{"compound": "Zr2TaCu3", "space_group": "#123", "method": "r²SCAN+rVV10", "mean atomic volume [A^3/atom]": 16.2}
{"compound": "Au4Al5", "space_group": "#2", "method": "HSE06", "mean atomic volume [A^3/atom]": 16.5}
{"compound": "Al2SnO5", "space_group": "#10", "method": "r2SCAN", "mean atomic volume [A^3/atom]": 10.9}
{"compound": "La2CeSn3Bi6", "space_group": "#12", "method": "r2SCAN", "mean atomic volume [A^3/atom]": 29.8}
{"compound": "CeS", "space_group": "#225", "method": "PET-OMATPES (a learned potential that was trained on r²SCAN), at its own relaxed structure and not DFT's", "mean atomic volume [A^3/atom]": 24.4, "lab value": "volume = 24.11 Å³/atom (diffraction)"}
{"compound": "Na2SbBr5", "space_group": "#5", "method": "r²SCAN+rVV10", "mean atomic volume [A^3/atom]": 31.1}
{"compound": "Nb2BiO6", "space_group": "#12", "method": "r2SCAN", "mean atomic volume [A^3/atom]": 14.3}
{"compound": "Bi4Fe8O19", "space_group": "#10", "method": "r²SCAN+U", "mean atomic volume [A^3/atom]": 12.8}
{"compound": "Cs4Cu10Au5", "space_group": "#85", "method": "r2SCAN", "mean atomic volume [A^3/atom]": 23.3}
{"compound": "FeCo6Ga3", "space_group": "P21/m", "system": "-3% uniaxial strain along [100]", "method": "r2SCAN", "mean atomic volume [A^3/atom]": 11.4}
{"compound": "RbNaCoO3", "space_group": "#15", "method": "r²SCAN+U", "mean atomic volume [A^3/atom]": 14.1}
{"compound": "BaSrS2", "space_group": "P63/mmc", "method": "r²SCAN+rVV10", "mean atomic volume [A^3/atom]": 29.6}